Astatine has a first ionization energy of 9.32 eV.

The first ionization energy of radon is 10.75 eV.

The first ionization energy of francium is 4.07 eV.

The element radium has a first ionization energy of 5.28 eV.

The element actinium has a first ionization energy of 5.38 eV.

Thorium has a first ionization energy of 6.31 eV.

Tables give the first ionization energy of uranium as 6.19 eV.

What is the first ionization energy of neptunium? It is 6.27 eV.

The first ionization energy of plutonium is 6.03 eV.

In the gas phase, americium has a first ionization energy of 5.97 eV as a free atom.